| compound | symmetry | lab value | method | result |
|---|---|---|---|---|
| wurtzite ZnO | P63mc | band gap 3.37 eV (wurtzite) | HSE06 hybrid DFT | calculated least direct gap 2.53 eV |
| GdScWO6 | P321 | - | PBE0 | calculated least direct gap 5.60 eV; density 6.97 g/cm³ |
| NaSrSb | P4/nmm | - | r²SCAN+rVV10 | calculated least direct gap 1.38 eV |
| MgZnO2 | R-3m | MgZnO2 (alloy, P63mc): band gap 4.5 eV (film) | r²SCAN+rVV10 | calculated least direct gap 3.74 eV |
| BiCuO2 | P4/nmm | - | HSE06 hybrid DFT | calculated least direct gap 1.48 eV; density 9.78 g/cm³; energy above competing phases 301 meV/atom |
| LaAcO2Te | Cmcm | - | HSE06 hybrid DFT | calculated least direct gap 3.07 eV; density 7.45 g/cm³; energy above competing phases 1 meV/atom |
| Rb(ClO4)He | F-43m | - | HSE06 hybrid DFT | calculated least direct gap 8.12 eV |
| LaMnSbO | P4/nmm | - | r²SCAN+rVV10 | calculated least direct gap 1.00 eV |
| AlCl3 | P63/mmc | - | HSE06 hybrid DFT | calculated least direct gap 5.50 eV |
| Mg4NiS5 | P-3m1 | - | r2SCAN meta-GGA | calculated least direct gap 2.12 eV |
| NaBO2 | Cmc21 | - | HSE06 hybrid DFT | calculated least direct gap 6.15 eV |
| Ga2Se3 | C2221 | Ga2Se3 (α, sphalerite, F-43m): smallest direct gap 2.1 eV | HSE06 hybrid DFT | calculated least direct gap 1.77 eV; density 4.98 g/cm³; energy above competing phases 18 meV/atom |
| Ba3BeZr6Cl18 | R-3c | - | HSE06 hybrid DFT | calculated least direct gap 1.71 eV |
| SiO2 | P-62c | SiO2 (P42/mnm): optical gap 8.75 eV (single crystal, 290 K, optical absorption threshold) | GGA-PBE | calculated least direct gap 5.48 eV |
| K3Si3B2O10Cl | I-4 | - | HSE06 hybrid DFT | calculated least direct gap 6.79 eV |
| Pb2(BO3)Br | P321 | band gap 3.33 eV (UV absorption edge) | HSE06 hybrid DFT | calculated least direct gap 4.40 eV; density 6.18 g/cm³; energy above competing phases -36 meV/atom |
| ZnAl2Rh2O7 | P-1 | - | r2SCAN meta-GGA | calculated least direct gap 1.76 eV |
| Tl2AgScF6 | Fm-3m | - | r2SCAN meta-GGA | calculated least direct gap 3.00 eV |
| CaMg(CO3)2 | R32 | - | HSE06 hybrid DFT | calculated least direct gap 7.25 eV |
| Li2Pt | Fm-3m | - | r2SCAN meta-GGA | calculated least direct gap 0.56 eV |
| RbTlCr2O8 | C2/m | - | HSE06 hybrid DFT | calculated least direct gap 3.43 eV |
| BaHfV2O8 | I-4 | - | r2SCAN meta-GGA | calculated least direct gap 2.40 eV |
| Mg2SnGeP4 | I-4 | - | HSE06 hybrid DFT | calculated least direct gap 2.27 eV |
| HgGa2O2Se2 | P21 | - | HSE06 hybrid DFT | calculated least direct gap 1.72 eV |